Simulation summary

HSE predicts that neutral antisite indium on the aluminum sublattice (In(Al)) in AlIn2P2As (Cm, no. 8) (36-atom cell) has a calculated widest DOS gap near the Fermi level EF of 1.657 eV and a calculated electronic gap between occupied and empty levels of 1.657 eV. B3LYP gives thorium oxysulfide (P4/nmm, no. 129) a formation enthalpy of -3.4 eV/atom. HSE predicts that SrLa2SnO6 (R3) has a calculated band gap of 5.1 eV. r²SCAN predicts that SnCaB2S6 (R-3, no. 148) (at 600 K) has a lattice thermal conductivity κL in the a direction of 1.4 W/(m K), a b-direction phonon thermal conductivity kph of 1.4 W/(m K) and a LTC along the c-axis of 1.0 W/(m K). r2SCAN+rVV10 gives strontium sulfide (100) (Fm-3m) deposited on LiAlGe(110) (F-43m), fit 2 a work of separation of 0.496 J/m2, a shortest interatomic distance across the interface of 2.44 Å and an interfacial dipole shift of -1.27 eV. r²SCAN predicts that Ac2ONF (P3m1, no. 156) has an Eg (r2SCAN, no SOC) of 2.35 eV. r²SCAN predicts that silicon nitride (I-42m, no. 121) has a rigidity modulus of 137 GPa and a modulus of elasticity in tension of 339 GPa. Experiment gives Si3N4 (P63/m) a shear modulus of 120 GPa (ceramic, 298 K, hot-pressed with MgO sintering aid). Experiment gives Si3N4 (β, P63/m) a Young's modulus of 304 GPa (ceramic, sintered). r²SCAN gives Al3Co9Ti4 (I4/mmm, no. 139) a largest site-resolved magnetic moment of 2.27 μB, a Js of 0.58 T, a spin polarization ratio at the Fermi energy (absolute value) of 73 % and a ferromagnetic stabilization energy relative to the lowest competing magnetic order of 20 meV per magnetic atom. r²SCAN predicts that Ga2Ag10Ca (Fmmm, no. 69) has an unscreened plasma energy of the conduction electrons of 5.66 eV, a minimum Drude plasma frequency over polarization directions of 5.20 eV, a ħω of the lowest plasmon of 7.19 eV, a −Re(ε)/Im(ε) at a wavelength of 633 nm of 1.8, a total solar absorptance of an opaque surface of 20 % and a luminous transmittance T_lum for a 10 nm thin film of 35 %. HSE gives scheelite-type LuVO4 (I41/a) a calculated Eg (direct) of 4.18 eV and a calculated SOC-corrected band gap of 4.17 eV. Experiment gives LuVO4 (I41/amd) a band gap of 3.8 eV (single crystal) and an optical gap of 3.76 eV (at an unstated temperature, by optical absorption, on a single crystal). r²SCAN predicts that Sr3LaScN4 (P21/c) has a formation enthalpy of -1.2 eV/atom. r2SCAN+U shifted to the HSE06 gap gives tetragonal calcium manganite a calculated E_onset − Eg of 0.38 eV, an optical absorption edge at 10 μm⁻¹ (direct transitions only) of 2.64 eV, an absorption coefficient at 589 nm from direct transitions of 0.00 per μm and an ideal PCE at 0.5 μm absorber thickness (direct transitions only) of 11.3 %.